| compound | space group | case | method | remark | result | experimental value |
|---|---|---|---|---|---|---|
| Ra2PI | #166 | - | r²SCAN+rVV10 shifted to the HSE06 gap | - | theoretical absorption edge offset above Eg 0.04 eV; lowest photon energy with direct absorption coefficient α_dir ≥ 10 μm⁻¹ 2.71 eV; α_direct at λ = 589 nm 3.0 per μm; maximum theoretical PV efficiency for a 0.5-micrometer-thick absorber (direct absorption only) 22.7 % | - |
| AgBSe2 | #122 | substitutional Be on the B site, optimal growth conditions for forming the defect | r²SCAN with HSE06 band edges | - | midgap formation energy -0.69 eV | - |
| In2O3–MgO–SnO2–HfO2 glass (21.2 mol% In2O3, 35.2 mol% MgO, 27.9 mol% SnO2, 15.8 mol% HfO2) | - | - | r²SCAN+rVV10 | a learned potential made the glass | harmonic vibrational heat capacity per unit mass at 100 K 0.162 J/(g K); harmonic vibrational heat capacity per unit mass at 150 K 0.246 J/(g K); harmonic vibrational heat capacity per unit mass at 200 K 0.313 J/(g K); harmonic vibrational heat capacity per unit mass at 250 K 0.362 J/(g K); harmonic vibrational heat capacity per unit mass at room temperature 0.397 J/(g K); harmonic vibrational heat capacity per unit mass at 400 K 0.441 J/(g K) | - |
| KHPo | #6 | - | r²SCAN+rVV10 | - | interband part of Im ε(ω) at a photon energy of 3 eV 0.22; interband part of Im ε(ω) at a photon energy of 5 eV 6.8 | - |
| Na3InPu3Se8 | #166 | - | r²SCAN+rVV10 | - | spin polarization of the current 100 % | - |
| TaNb4Se2S2 | C2/m | Br substituting for S, 1 in 6 | WC | - | electronic density of states near the Fermi level (within about 0.4 eV) 0.545 states/eV per atom | - |
| Co4Ni | #71 | - | DFT-r2SCAN | - | elastic stiffness C44 152 GPa; elastic stiffness C55 38.7 GPa; elastic stiffness C66 147 GPa | - |
| Sr2MgPtO6 | R-3 | at 300 K | DFT-r2SCAN | - | cubic anharmonic force as a percentage of the harmonic force at classical thermal displacements 16; 4ph percentage of the scattering rate of heat-carrying modes 24; percentage of κ_lat carried by phonon coherences 18 | - |
| cubic BaZrO3 | #221 | +2% [001] uniaxial strain, lateral dimensions fixed | QSGW | - | theoretical minimum direct energy gap 5.917 eV | unstrained BaZrO3 (cubic perovskite, Pm-3m): smallest direct gap = 4.86 eV (UV-visible transmittance) |
| CaFePN(100) | #129 | top layer CaFePN, then CaFePN | DFT-r2SCAN | - | Δz of surface Ca (positive away from the slab center) -0.13 Å; Δz of surface Fe (positive away from the slab center) -0.16 Å; Δz of surface P (positive away from the slab center) 0.08 Å; Δz of surface N (positive away from the slab center) -0.14 Å | - |
| Cu2CdGeTeSe3(20-1) | #8 | top layer Se, then 2 Cu | r²SCAN+rVV10 | - | workfunction 5.51 eV | - |
| L21 Ru2VSi | - | - | DFT-r2SCAN | - | bulk elastic modulus 274 GPa | - |
| ReH2Cl6 | #15 | - | r²SCAN+rVV10 | - | energy above the hull (EAH) 19 meV/atom; cohesive energy Ec 3.04 eV/atom; density ρ 3.37 g cm⁻³; spin-orbit-corrected formation energy per atom -0.753 eV/atom | - |
| beta-Ga2O3 | - | Ga-site vacancy neighboring substitutional Ca on the Ga site | DFT-HSE06 | Ca_Ga–v_Ga(+3) can rearrange into a lower defect; the host may rearrange around Ca_Ga–v_Ga(+3); Ca_Ga–v_Ga(0) can rearrange into a lower defect; Ca_Ga–v_Ga can rearrange into a lower defect | trap level Et − Ev (3+/0) 0.50 eV; trap depth Ec − Et (3+/0) 3.69 eV | - |
| skutterudite CeFe4P12 | - | - | HSE06+D3 | - | spin moment at the Ce site 0.73 Bohr magnetons | - |
| Pd9Ni2Au | #123 | - | r²SCAN-L | - | cell volume per atom 14.9 A^3/atom | - |
| Rb2ReBr4F2 | C2/m | - | r²SCAN+rVV10 | - | mean Bader atomic volume of rubidium 27.4 Å³; mean Bader atomic volume of rhenium 13.8 Å³; mean Bader atomic volume of bromine 36.3 Å³; mean Bader atomic volume of fluorine 17.8 Å³ | - |
| Zr3NiCu2Al3 | #189 | - | MACE-MPA-0 (machine-learned potential) | - | frequency of the lowest Γ-point optical mode (negative values denote imaginary frequencies) 110.2 cm^-1 | - |
| Mn3Fe3Ge2 | #187 | - | DFT-r2SCAN | - | ⟨q_Bader⟩(Mn) 0.35 e; ⟨q_Bader⟩(Fe) 0.09 e; ⟨q_Bader⟩(Ge) -0.67 e | - |
| C14H32CaN10O16 | #2 | - | r²SCAN+rVV10 shifted to the HSE06 gap | - | refractive index at 589 nm in a direction 33° from the b axis 1.50; refractive index for 589 nm light polarised at an angle of 3° to the a-axis 1.71; n at 589 nm along the indicatrix axis 38° from the crystallographic c axis 1.91 | - |
| beta-WB | - | - | DFT-r2SCAN | - | main component Vzz of the EFG tensor at W 4.38 ×10²¹ V/m²; W quadrupolar asymmetry parameter ηQ 0.49; main component Vzz of the EFG tensor at B -0.26 ×10²¹ V/m²; B quadrupolar asymmetry parameter ηQ 0.50; modulus of the boron nuclear quadrupole coupling e²Qq/h 0.254 MHz; highest B NQR frequency 0.132 MHz | - |
| Ba2YPuS6 | #14 | - | r²SCAN+rVV10 | - | ⟨q_Bader⟩(Ba) 1.52 e; ⟨q_Bader⟩(Y) 2.01 e; ⟨q_Bader⟩(Pu) 1.97 e; ⟨q_Bader⟩(S) -1.17 e | - |
| ZnAl3 | #166 | - | DFT-r2SCAN | - | interband part of Im ε(ω) at a photon energy of 3 eV 7.8; interband part of Im ε(ω) at a photon energy of 5 eV 1.6 | - |
| CrWO3 | #167 | - | v2-sregTM | - | electronic density of states near the Fermi level (within about 0.2 eV) 0.668 states/eV per atom; electron spin polarization in an energy window around EF 23.11 %; maximum spin magnetic moment on a single atom 3.936 Bohr magnetons | - |
| SrTaSbO6 | #163 | - | r²SCAN shifted to the HSE06 gap | - | lowest photon energy with direct absorption coefficient α_dir ≥ 1 μm⁻¹ 5.27 eV; theoretical absorption edge offset above Eg 0.41 eV; lowest photon energy with direct absorption coefficient α_dir ≥ 10 μm⁻¹ 5.66 eV; α_direct at λ = 589 nm 0.00 per μm; maximum theoretical PV efficiency for a 0.5-micrometer-thick absorber (direct absorption only) 0.0 % | - |
| V12CrGa3 | Pmmm | - | r²SCAN with spin–orbit coupling | - | orbital contribution to the Cr magnetic moment with spins oriented along the c axis -0.016 Bohr magnetons | - |
| MgV2Ru3 | #123 | - | DFT-r2SCAN | - | unscreened plasma frequency 3.08 eV; square root of the mean-square Fermi velocity 3.40 ×10⁵ m/s; ρ0 × λ 23.4 ×10⁻¹⁶ Ω m²; ωp,min 1.62 eV; largest principal plasma frequency 3.60 eV; resistivity–mean free path product along the best axis 16.7 ×10⁻¹⁶ Ω m² | - |
| C11H12F3NO2 | #4 | - | r²SCAN+rVV10 | - | ⟨q_Bader⟩(C) 0.38 e; ⟨q_Bader⟩(H) 0.14 e; ⟨q_Bader⟩(O) -1.22 e; ⟨q_Bader⟩(N) -1.32 e; ⟨q_Bader⟩(F) -0.67 e | - |
| TlZnCrF6 | #149 | - | r²SCAN+U | - | saturation magnetisation μ_0M_s 0.24 T | - |
| VRuRh2 | #123 | - | DFT-r2SCAN | - | interband part of Im ε(ω) at a photon energy of 3 eV 24; interband part of Im ε(ω) at a photon energy of 5 eV 6.6 | - |
| CaNb2F12 | C2 | - | r²SCAN and r²SCAN+rVV10 | signs depend on the cell's orientation | ionic Pockels coefficient r61 -0.51 pm/V; ionic Pockels coefficient r22 0.28 pm/V; ionic Pockels coefficient r12 -0.22 pm/V; ionic Pockels coefficient r41 0.16 pm/V; ionic Pockels coefficient r52 -0.15 pm/V; ionic Pockels coefficient r32 -0.08 pm/V | - |
| Ti2Ir | #139 | - | DFT-r2SCAN | - | formation energy from the elements -0.79 eV/atom | - |